First-principles data

Compound & Symmetry & Case & Method & Atomic volume [Å^3/atom] & experimental value \\
\hline
Ca3Ag3Al & C2/m & - & r²SCAN & 25 & - \\
orthorhombic intermetallic MoPd2Ir & Cmcm, #63 & - & HSE & 15 & - \\
Be4PoTe3 & P-43m & - & r2SCAN+rVV10 & 23 & - \\
tetragonal intermetallic Pt2AgZn & P4/mmm, #123 & - & r²SCAN & 15 & - \\
tetragonal silver palladium tin antimonide Ag2Pd2SnSb & P4mm, #99 & - & GGA-PBEsol & 18 & - \\
yavapaiite-type SrGe(PO4)2 & C2/m, #12 & - & r²SCAN & 12 & SrGe(PO4)2 (C2/c): volume = 12.17 Å³/atom (293 K, diffraction) \\
tetragonal intermetallic Nb8Ni3Pt & I4mm, #107 & - & MACE-MPA-0 (machine-learned potential) & 16 & - \\
monoclinic zirconium niobium telluride ZrNb2Te6 & C2/m, #12 & - & r2SCAN+rVV10 & 28 & - \\
tetragonal intermetallic ScTi2Rh3 & P4/mmm, #123 & - & r²SCAN & 15 & - \\
orthorhombic titanium tantalum vanadium boride Ti2TaV2B6 & Cmmm, #65 & - & r²SCAN & 10 & - \\
monoclinic yttrium hafnium antimonide Y5HfSb6 & C2/m, #12 & - & r2SCAN+rVV10 & 28 & - \\
monoclinic thallium manganese chloride Tl2MnCl5 & Cm, #8 & - & r2SCAN+U+rVV10 & 28 & - \\
Ag0.75Cu2.25PS4 & Pmn21, #31 & random solid solution & r²SCAN & 18 & - \\
Sn0.743Ba0.257Te & Fm-3m, #225 & random solid solution & r2SCAN+rVV10 & 35 & - \\
monoclinic BeP2O6 & C2/m, #12 & - & r2SCAN+rVV10 & 15 & BeP2O6 (P21/c): volume = 11.51 Å³/atom (diffraction) \\
rhombohedral cadmium iridium fluoride CdIrF6 & R-3, #148 & - & LDA & 12 & - \\
ZrCrSe4 & P2/m & - & rev-vdW-DF2 & 22 & - \\
orthorhombic intermetallic RuRh3Au4 & C222, #21 & - & GGA-PBEsol & 15 & - \\
monoclinic potassium copper sulfide KCuS4 & C2/c, #15 & - & HSE & 25 & - \\
ZrPt2Ni & P4/mmm & - & HSE & 15 & - \\
orthorhombic intermetallic Sc2Pt4ZnCd & Cmmm, #65 & - & HISS & 16 & - \\
orthorhombic titanium vanadium silicide TiVSi2 & Immm, #71 & - & MACE-MPA-0 (machine-learned potential) & 14 & - \\
rhombohedral lead magnesium iron oxide PbMgFe2O6 & R3, #146 & - & r2SCAN+U & 11 & - \\
rhombohedral intermetallic Sc2Zn15In2 & R-3m, #166 & - & r²SCAN & 16 & - \\
cubic intermetallic TaNbMoRh & F-43m, #216 & - & WC & 16 & - \\
monoclinic thallium copper niobium selenide Tl3CuNb2Se12 & P21/c, #14 & - & r2SCAN+D4 & 27 & volume = 26.09 Å³/atom (175 K, diffraction) \\
KCdBiBr6 & P312 & - & LDA & 33 & - \\
hexagonal indium phosphide InP & P63/mmc, #194 & - & GFN1-xTB (tight binding) & 21 & InP (F-43m): volume = 25.03 Å³/atom (diffraction) \\
scheelite-type LuAsO4 & - & - & vdW-DF2 & 12 & LuAsO4 (I41/amd): volume = 12.53 Å³/atom (diffraction) \\
ZnMoO4 & P21/c & -1% biaxial strain in the (001) plane & PET-OMAD-S (machine-learned potential) & 26 & unstrained ZnMoO4 (P-1): volume = 14.27 Å³/atom (diffraction) \\
orthorhombic hafnium nickel germanide HfNiGe & Pnma, #62 & - & GGA-PBEsol & 15 & - \\
hexagonal barium palladium copper antimonide Ba2PdCuSb2 & P-6m2, #187 & - & PET-OMAD-S (machine-learned potential) & 29 & - \\